Simulation summary

| Formula | Symmetry | Case | experiment | Functional | Result |
|---|---|---|---|---|---|
| In2Te2ICl | Pm | - | - | r2SCAN+rVV10 | volume 36.3 Å3/atom |
| NaLaTe2 | #227 | - | - | PBE | volumetric mass density 4.91 g/cm³; energy above the lowest-energy combination of other phases -49 meV atom⁻¹; atomization energy per atom 3.94 eV atom⁻¹ |
| NaLaGe2Se4 | Cm | - | - | r²SCAN | volumetric mass density 4.84 g/cm³; energy above the lowest-energy combination of other phases 69 meV atom⁻¹; atomization energy per atom 3.95 eV atom⁻¹ |
| VCrH2 | #166 | nonmagnetic calculation | - | r²SCAN | incompressibility 234 GPa |
| WC-type NbN | - | - | NbN (hexagonal epsilon-NbN, P63/mmc): bulk modulus 373.3 GPa (ceramic, 300 K, ultrasonic interferometry) | LDA | incompressibility 354 GPa |
| ordered AlP0.5Sb0.5 | #156 | at 1 GPa | - | r2SCAN+D4 | hole eff. mass (directional harmonic avg.) 0.282 m0 |
| BiCl3 | #2 | - | BiCl3 (Pna21): density 4.75 g/cm³ (printed as specific gravity) | r2SCAN+D4 | volumetric mass density 4.57 g/cm³; energy above the lowest-energy combination of other phases 21 meV atom⁻¹ |
| rock-salt BaSe | Fm-3m | -3% uniaxial strain along [111] | - | PBEsol | lowest optical phonon frequency at Γ (imaginary shown as negative) 107.2 cm-1; orientation-averaged phonon thermal conductivity at room temperature 8.581 W/m·K; basal-plane (⊥ c) lattice thermal conductivity at room temperature 8.553 W/m·K; lattice thermal conductivity in the c direction at room temperature 8.638 W/m·K; lattice thermal conductivity (κxx + κyy + κzz)/3 at room temperature with one isotope per element 8.798 W/m·K |